Simulation summary

[DFT (r2SCAN)] orthorhombic ZrNiH₃ (Cmcm): energy above hull = 0.0 meV/atom, cohesive energy = 3.95 eV/atom, states at Fermi level = 0.25 per eV per atom, unenhanced Sommerfeld coefficient = 2.90 mJ/(mol K²), density = 6.45 g/cm³
[PBEsol+DMFT] orthorhombic LaNiSi (Fdd2): electronic heat capacity coefficient γ = 6.426 mJ/(mol K²) [lab value: LaNiSi (I41md): Sommerfeld coefficient = 8.88 mJ/(mol K²) (from the normal-state heat capacity, on a polycrystal)]
[r²SCAN+DMFT at 600 K with a fixed double counting] tetragonal MnGa₃ (P4₂/mnm): magnetic ions' share of the states at the poorer edge of the gap by DMFT, taken as 0 if there is no gap or a wide band sets it = 0.00 %, electronic heat capacity coefficient by DMFT = 14.96 mJ/(mol K²)
[DFT (r2SCAN)] orthorhombic ScPt₃In₂ (Cmmm): energy above hull = 83 meV/atom, cohesive energy = 5.14 eV/atom, states at Fermi level = 0.27 per eV per atom, unenhanced Sommerfeld coefficient = 3.84 mJ/(mol K²), density = 13.48 g/cm³, formation energy with spin-orbit coupling = -0.792 eV/atom
[DFT (r2SCAN)] hexagonal Li₈GeO₆ (P6₃cm): isochoric heat capacity (50 K) = 14 J/(mol K), isochoric heat capacity (100 K) = 68 J/(mol K), isochoric heat capacity (200 K) = 189 J/(mol K), isochoric heat capacity (298 K) = 262 J/(mol K), isochoric heat capacity (600 K) = 339 J/(mol K), isochoric heat capacity (1000 K) = 362 J/(mol K)
[r²SCAN, harmonic] monoclinic TlV₅Se₈ (Cm): vibrational entropy at 298 K by r2SCAN = 505 J/(mol K), highest phonon at Γ without the LO shift by r2SCAN = 305 cm⁻¹, most imaginary phonon (negative, or 0 if there is none) by r2SCAN = 0 cm⁻¹, lowest optical phonon at Γ (negative if imaginary) by r2SCAN = 24 cm⁻¹, mean phonon frequency by r2SCAN = 159 cm⁻¹, zero-point energy by r2SCAN = 29.5 meV per atom
[DFT (r2SCAN)] monoclinic Mn₂Pd₂Au₅ (Cc): energy above hull = 24 meV/atom, cohesive energy = 3.82 eV/atom, states at Fermi level = 0.25 per eV per atom, unenhanced Sommerfeld coefficient = 5.31 mJ/(mol K²), density = 14.72 g/cm³, formation energy with spin-orbit coupling = -0.295 eV/atom
[DFT (r2SCAN)] rhombohedral Sc₄Ni₃Pt (R3̄m): energy above hull = 5 meV/atom, cohesive energy = 5.16 eV/atom, states at Fermi level = 0.67 per eV per atom, unenhanced Sommerfeld coefficient = 12.56 mJ/(mol K²), density = 7.08 g/cm³, formation energy with spin-orbit coupling = -0.683 eV/atom
[a learned potential, harmonic, at constant volume, without any electrons' part, on a structure that the potential relaxed and DFT didn't] rhombohedral BaZr₄Te₈ (R3̄m): harmonic heat capacity at 298 K by a learned potential = 315 J/(mol K)
[r²SCAN+rVV10] monoclinic HfZr₂S₆ (C2/m): vibrational entropy (50 K) = 26.1 J/(mol K), vibrational entropy (100 K) = 76.5 J/(mol K), vibrational entropy (200 K) = 179.1 J/(mol K), vibrational entropy (298 K) = 255.6 J/(mol K), vibrational entropy (600 K) = 404.1 J/(mol K), vibrational entropy (1000 K) = 516.6 J/(mol K)
[DFT (r2SCAN)] monoclinic Ca₂Rh₂Zn (C2/c): energy above hull = 26 meV/atom, cohesive energy = 3.77 eV/atom, states at Fermi level = 0.49 per eV per atom, unenhanced Sommerfeld coefficient = 5.80 mJ/(mol K²), density = 5.74 g/cm³
[PBEsol+DMFT] C14H16Cu2N8S4 (P-1), at 2 GPa (remark: doubtful: the differences between the cells may be largely numerical noise or rounding): electronic heat capacity coefficient γ = 24.24 mJ/(mol K²)
[DFT (r2SCAN)] cubic MgIrPdIn (F4̄3m): energy above hull = 17 meV/atom, cohesive energy = 4.34 eV/atom, states at Fermi level = 0.38 per eV per atom, unenhanced Sommerfeld coefficient = 3.64 mJ/(mol K²), density = 11.27 g/cm³, formation energy with spin-orbit coupling = -0.491 eV/atom
[PBEsol+DMFT] monoclinic RuWMoO₈ (Cm), (100) biaxial strain, ε = -1.5%: electronic heat capacity coefficient γ = 9.03 mJ/(mol K²)
[PBEsol+DMFT] Ir3Co (P-6m2), (11-20) surface, 5.4 Å film: electronic heat capacity coefficient γ = 46.96 mJ/(mol K²)
[DFT (r2SCAN)] tetragonal HfCuGe (I4/mmm): isochoric heat capacity (50 K) = 21.6 J/(mol K), isochoric heat capacity (100 K) = 49.2 J/(mol K), isochoric heat capacity (200 K) = 66.6 J/(mol K), isochoric heat capacity (298 K) = 70.8 J/(mol K), isochoric heat capacity (600 K) = 73.8 J/(mol K), isochoric heat capacity (1000 K) = 74.4 J/(mol K)
[DFT (r2SCAN)] cubic MnIrCuGa (F4̄3m): energy above hull = 58 meV/atom, cohesive energy = 4.57 eV/atom, states at Fermi level = 0.29 per eV per atom, unenhanced Sommerfeld coefficient = 2.72 mJ/(mol K²), density = 11.77 g/cm³, formation energy with spin-orbit coupling = -0.286 eV/atom
[r²SCAN+rVV10] cubic Ga₄BiAs₃ (P4̄3m): energy above hull = 57 meV/atom, cohesive energy = 3.26 eV/atom, states at Fermi level = 0.001 per eV per atom, unenhanced Sommerfeld coefficient = 0.024 mJ/(mol K²), density = 6.02 g/cm³, formation energy with spin-orbit coupling = -0.265 eV/atom
[PBEsol+DMFT] orthorhombic Cr₃Mn (Cmcm): electronic heat capacity coefficient γ = 14.752 mJ/(mol K²)
[a learned potential, harmonic, on a structure that the potential relaxed and DFT didn't] rhombohedral CuScO₂ (copper scandium oxide) (R3̄m): ratio of the lowest phonon gap's upper edge to its lower (1 if there is no gap) by a learned potential = 1, zero-point energy by a learned potential = 64.8 meV per atom, vibrational entropy at 298 K by a learned potential = 81.6 J/(mol K)
[PBEsol+DMFT] rhombohedral Ti₂Co₃Sn₂ (R3m): electronic heat capacity coefficient γ = 49.637 mJ/(mol K²)
[DFT (r2SCAN)] Rb2GeSi3O9 (P63/m): isochoric heat capacity (50 K) = 48 J/(mol K), isochoric heat capacity (100 K) = 110 J/(mol K), isochoric heat capacity (200 K) = 198 J/(mol K), isochoric heat capacity (298 K) = 252 J/(mol K), isochoric heat capacity (600 K) = 327 J/(mol K), isochoric heat capacity (1000 K) = 356 J/(mol K)
[DFT (r2SCAN)] tetragonal MgNiN (P4/mmm): energy above hull = 69 meV/atom, cohesive energy = 4.16 eV/atom, states at Fermi level = 0.08 per eV per atom, unenhanced Sommerfeld coefficient = 0.57 mJ/(mol K²), density = 4.67 g/cm³
[r²SCAN+rVV10] rhombohedral LiSnAs (R3̄m): energy above hull = 0.0 meV/atom, cohesive energy = 3.14 eV/atom, states at Fermi level = 0.04 per eV per atom, unenhanced Sommerfeld coefficient = 0.24 mJ/(mol K²), density = 5.06 g/cm³, formation energy with spin-orbit coupling = -0.425 eV/atom